| Crystal | Space group | Case | lab value | Theory | Remark | Volume per atom [Å3/atom] |
|---|---|---|---|---|---|---|
| SrMgF4 | P21/c | - | SrMgF4 (P21): volume = 13.20 Å³/atom (150 K, diffraction) | r2SCAN meta-GGA | - | 13.4 |
| Mg$_{5}$CdTeS$_{2}$Se$_{3}$ | No. 25 | - | - | PET-OMat-S (machine-learned potential) | - | 21.4 |
| MgHg$_{3}$S$_{4}$ | No. 160 | - | - | HSE06 hybrid DFT | - | 25.2 |
| ScTa$_{6}$Nb$_{2}$ | No. 164 | -2% strain applied along the [11-20] axis | - | PET-OMat-S (machine-learned potential) | - | 18.7 |
| In$_{6}$Bi$_{2}$SbTe$_{2}$Se | No. 8 | - | - | r2SCAN meta-GGA | - | 29.1 |
| yttrium platinum antimonide (YPtSb) | No. 216 | - | volume = 23.05 Å³/atom (diffraction) | r2SCAN meta-GGA | - | 23.8 |
| AgCuZnSiSe$_{4}$ | No. 82 | - | - | DFT (PBEsol) | - | 22.1 |
| ZrTi$_{2}$O$_{6}$ | No. 8 | - | - | MACE-MPA-0 (machine-learned potential) | - | 11.9 |
| HfPdNi$_{2}$Si$_{4}$ | No. 6 | - | - | r2SCAN meta-GGA | doubtful: it relaxed to a cell whose proportions differ from the given one's by over 8% | 13.7 |
| Pb$_{2}$Hg$_{3}$SnS$_{6}$ | No. 156 | - | - | PET-OMat-S (machine-learned potential) | - | 23.9 |
| carbon disulphide (CS$_{2}$) | No. 136 | under 4 GPa pressure | - | optB88-vdW | - | 20.1 |
| Ba$_{3}$SrSn$_{2}$S$_{8}$ | No. 5 | - | - | MS0 | - | 30.2 |